| Crystal | Space group | Case | Functional | Remark | Result | experimental value |
|---|---|---|---|---|---|---|
| Sr2RuH6 | No. 225 | (110) slab, film thickness 10.6 Å | PBEsol | - | computed band-gap energy 1.89 eV | - |
| Al2SeO6 | Pnnm | electrons | r²SCAN+SOC | - | maximum S²σ/τ at 300 K 9.5 ×10¹⁰ W/(m K² s); maximum S²σ/τ at 600 K 20 ×10¹⁰ W/(m K² s); maximum S²σ/τ at 900 K 26 ×10¹⁰ W/(m K² s) | - |
| Ta6FeGa2 | P-62m | - | r2SCAN | - | computed band-gap energy 0.00 eV | - |
| ZrNbWN3 | No. 164 | - | MS-PBEl | - | formation energy per atom -0.78 eV/atom | - |
| CuGaI4 | No. 82 | at 2 GPa | r²SCAN-L | - | volume per atom 32.9 Å3/atom | CuGaI4 (I-4) at ambient pressure: volume 35.91 Å³/atom (diffraction) |
| rhenium monosilicide | No. 198 | - | r²SCAN, with independent particles | - | optical constant k of the film at 365 nm 1.89; Re(ñ) of the film at 365 nm 3.46 | - |
| beryllium diphosphide | No. 15 | - | HSE06 with spin-orbit coupling where it matters, averaged at 300 K, over all directions | - | ⟨mh*⟩ (HSE06) 0.43 m_0 | - |
| CaAu2GaSn | No. 129 | - | r2SCAN | - | density of states at the Fermi level 0.40 per eV per atom | - |
| BaV10S16 | No. 2 | - | r2SCAN | - | bulk modulus K 62 GPa | - |
| Zn4SiS6 | No. 9 | - | r2SCAN | - | hole mass 9° off the a-axis 0.55 m_0; hole effective mass along b 1.2 m_0; valence-band hole effective mass at an angle of 9° to the reciprocal axis c* 2.1 m_0 | - |
| WMo2 | No. 69 | - | r2SCAN | - | volumetric mass density 13.21 g/cm³; E_hull (compound itself excluded from the hull) 6 meV/atom; cohesive energy 6.41 eV/atom; D(EF) 0.48 per eV per atom | - |
| MnZrTe3 | No. 11 | - | r²SCAN+rVV10 | - | volume per atom 26.7 Å3/atom | - |
| Mg5Se4S | No. 71 | point defect V_Se, 4j, frac. coords. 0.5 0 0.3 | r²SCAN with HSE06 band edges | further charges may be stable | (+2/+1) level relative to the valence band maximum 2.00 eV; (+2/+1) level's depth below the conduction band minimum 0.69 eV; (+1/0) level relative to the valence band maximum 2.22 eV; (+1/0) level's depth below the conduction band minimum 0.48 eV | - |
| EuRhF6 | No. 225 | - | r2SCAN | - | magnetization M 0.75 Bohr magnetons per atom | - |
| Na2LiSc3Se6 | No. 12 | - | r2SCAN | - | energy above the convex hull 8 meV/atom; cohesive energy 4.41 eV/atom; volumetric mass density 4.11 g/cm³ | - |
| Ti4Co3Ni | No. 166 | - | r2SCAN | - | Js 0.13 T; spin polarization at the Fermi level 49 % | - |
| Ba2Ca2P2S | No. 139 | - | r²SCAN+rVV10 | - | m* of holes parallel to the (001) plane 1.7 m_0; hole eff. mass (c direction) 0.38 m_0 | - |
| MgZnSe2 | No. 122 | - | PBEsol | - | volume per atom 24.2 Å3/atom | - |
| Cd2HfSnO6 | No. 146 | (0001)-plane biaxial strain: -3% | r2SCAN | without LO-TO splitting | maximum zone-center phonon frequency (no LO-TO splitting) 780 cm⁻¹ | - |
| K2Cu(SeO4)2·6H2O | P21/c | - | r2SCAN | - | magnetization M 0.03 Bohr magnetons per atom | - |
| In2AsP | No. 115 | point defect O_As | r²SCAN+rVV10 with HSE06 band edges | - | number of unpaired electrons (q = +1) 0.00; number of unpaired electrons (q = 0) 1 | - |
| TiTa3Ga2C2 | No. 156 | - | r2SCAN | - | Ti 3d partial density of states at the Fermi level per eV per Ti atom 0.76; Ta 5d partial density of states at the Fermi level per eV per Ta atom 0.54; Ga 4s partial density of states at the Fermi level per eV per Ga atom 0.007; Ga 4p partial density of states at the Fermi level per eV per Ga atom 0.15; C 2p partial density of states at the Fermi level per eV per C atom 0.062 | - |
| Ca2Ag3Zn4 | Fmmm | - | r2SCAN | - | unscreened intraband plasma energy 5.35 eV; smallest eigenvalue of the unscreened plasma frequency tensor 5.13 eV; lowest plasmon frequency 10.04 eV; plasmonic FOM (−Re ε/Im ε) at 633 nm 1.8; opaque-surface solar absorptance α_sol 19 %; VLT (10 nm film) 33 % | - |
| SrCu4Sn2 | I4/mcm | - | r2SCAN | - | ω_max 229 cm⁻¹; average phonon frequency ⟨ω⟩ 126 cm⁻¹; θD (from mean phonon frequency) 242 K; max. phononic bandgap width 0 cm⁻¹; E_ZPE 23.5 meV/atom; isochoric specific heat capacity (298 K) 0.291 J/g·K | - |